{"formula": "La8Si5As", "sg": "I-4", "xc": "r²SCAN", "ρλ figure of merit along the worst transport axis [×10⁻¹⁶ Ω m²]": 45.5}
{"formula": "Ba2Cu6As5", "sg": "I4/mmm", "xc": "r²SCAN", "n(As 4p) per atom summed over filled states": 4.3, "DOS-weighted average of E − EF over occupied As 4p states [eV]": -3.15}
{"formula": "Ba₂HfPtO₆", "sg": "Fm3̄m", "xc": "GGA-PBEsol", "volume [Å³ per atom]": 13.5}
{"formula": "RhSn", "sg": "Pnma", "xc": "the RPA on formation and cohesion (on r2SCAN's orbitals)", "remark": "from white Sn", "RPA-calculated E_form [eV atom⁻¹]": -0.54}
{"formula": "MgPd₃Ag", "sg": "C2/c", "xc": "r²SCAN", "R at λ = 450 nm [%]": 53, "R at λ = 550 nm [%]": 57, "R at λ = 633 nm [%]": 60, "R at λ = 650 nm [%]": 60}
{"formula": "Bi2Al4O9", "sg": "Pbam", "case": "Pb on Bi's site, in the growth that favours it most", "xc": "r2SCAN with HSE06 band edges", "defect formation energy ΔHD,q (q = 0, EF = EV) [eV]": 1.10, "defect formation energy ΔHD,q (q = -1, EF = EV) [eV]": 2.37}
{"formula": "W₂Fe₃Co", "sg": "P6₃/mmc", "xc": "r2SCAN+SOC", "W orbital moment for magnetization along the c axis [μB]": -0.023, "Fe orbital moment for magnetization along the c axis [μB]": 0.077, "Co orbital moment for magnetization along the c axis [μB]": 0.173, "orbital moment of W for a-axis magnetisation [μB]": -0.012, "orbital moment of Fe for a-axis magnetisation [μB]": 0.111, "orbital moment of Co for a-axis magnetisation [μB]": 0.129}
{"formula": "LaIr2Sn2", "sg": "P21/m", "xc": "r²SCAN", "ρλ figure of merit along the worst transport axis [×10⁻¹⁶ Ω m²]": 47.9}
{"formula": "iron(II) oxide (FeO)", "sg": "C2/c", "xc": "HSE06", "volume [Å³ per atom]": 10.2, "experiment": "FeO (R-3m): volume 10.04 Å³/atom (12 K, diffraction)"}
{"formula": "Sr₃GeN₃", "sg": "R3̄", "xc": "r²SCAN", "calculated band gap [eV]": 0.43}
{"formula": "strontium scandate (SrSc₂O₄)", "sg": "C2/c", "xc": "r²SCAN", "band gap pressure coefficient [meV/GPa]": 1.8, "calculated band-gap deformation potential dE_g/d ln V [eV]": -0.24, "calculated derivative of the smallest direct gap with respect to ln V [eV]": 0.14, "B [GPa]": 134}
{"formula": "Pm-3m Cu3Au(110) on Im-3m Cs(110)", "xc": "r2SCAN+rVV10", "work of separation (WoS) [J/m²]": 1.05, "shortest nearest-neighbor distance across the interface [Å]": 3.13, "contact potential difference Φ(Cu₃Au) − Φ(Cs) [eV]": 2.63}
{"formula": "Zn₅S₂SeTe₂", "sg": "I4̄m2", "xc": "GGA-PBEsol", "orientationally averaged effective hole mass (harmonic average) [mₑ]": 0.251, "polycrystalline shear modulus in the Voigt-Reuss-Hill approximation [GPa]": 28.02, "aggregate Young's modulus Y (VRH) [GPa]": 73.15, "c11 [GPa]": 109.6, "c12 [GPa]": 30.06}
{"formula": "lithium tetrafluoroaurate (LiAuF₄)", "sg": "C2/c", "xc": "r²SCAN", "square root of the per-axis mean-square displacement (MSD) of Li at 298 K [Å]": 0.142, "square root of the per-axis mean-square displacement (MSD) of Au at 298 K [Å]": 0.106, "square root of the per-axis mean-square displacement (MSD) of F at 298 K [Å]": 0.140}
{"formula": "Fm-3m Co(111) on F-43m CdTe(110)", "xc": "r2SCAN+rVV10", "shortest nearest-neighbor distance across the interface [Å]": 2.55, "interface dipole potential [eV]": 0.857}
{"formula": "KTl₂Pt₂Ir₃Te₁₀", "sg": "C2/m", "xc": "r²SCAN", "volume [Å³ per atom]": 30.8}
{"formula": "Bi2PdZrO6", "sg": "C2", "case": "Bi on Pd's site, in the growth that favours it most", "xc": "r2SCAN with HSE06 band edges", "remark": "further charges may be stable", "defect formation energy ΔHD,q (q = +1, EF = EV) [eV]": -0.33}
{"formula": "monolayer α-In2Se3 (tetrahedral In down) on Cr(100)", "xc": "r2SCAN+rVV10", "remark": "the sheet didn't stay whole", "ideal work of separation (unrelaxed) [J/m²]": 5.495, "equilibrium interlayer distance deq [Å]": 1.603, "contact work function [eV]": 4.171, "shift of the vacuum level caused by the 2D overlayer [eV]": 1.024}
{"formula": "Ca₂Zn₂OSe₂F₂", "sg": "I4/mmm", "xc": "GGA-PBEsol", "formation energy [eV atom⁻¹]": -2.12}
{"formula": "Nb₄NiRu₅", "sg": "C2/m", "xc": "r²SCAN", "average Bader volume of Nb [Å^3]": 12.8, "average Bader volume of Ni [Å^3]": 13.3, "average Bader volume of Ru [Å^3]": 17.4}
{"formula": "NbSe₂Br₂", "sg": "C2/m", "xc": "HSE06+SOC", "relaxation-time-normalized electrical conductivity of the undoped crystal along its most conductive axis at 900 K [×10¹⁸ per Ω m s]": 0.0011, "undoped electrical conductivity over relaxation time along the second principal axis at 900 K [×10¹⁸ per Ω m s]": 0.00037, "electrical conductivity divided by relaxation time (undoped, third-best conducting axis, 900 K) [×10¹⁸ per Ω m s]": 0.00015}
{"formula": "BeGeN₂", "sg": "I4̄2d", "xc": "TM", "remark": "doubtful", "effective mass of electrons [mₑ]": 0.37}
{"formula": "1T-HfS2", "sg": "P-3m1", "case": "start: r²SCAN", "xc": "G0W0 from r2SCAN", "minimum direct G0W0 band gap (r2SCAN starting point) [eV]": 3.00, "energy difference between the lowest direct and fundamental quasiparticle gaps (G₀W₀, r²SCAN starting point) [eV]": 0.93}
{"formula": "FeTiTaO₆", "sg": "P4₂nm", "xc": "r2SCAN+U", "principal EFG component Vzz at the Ta site [×10²¹ V/m²]": -13.6, "quadrupole asymmetry parameter for tantalum": 0.71, "magnitude of the Ta quadrupole coupling constant [MHz]": 1044, "highest Ta NQR frequency [MHz]": 212}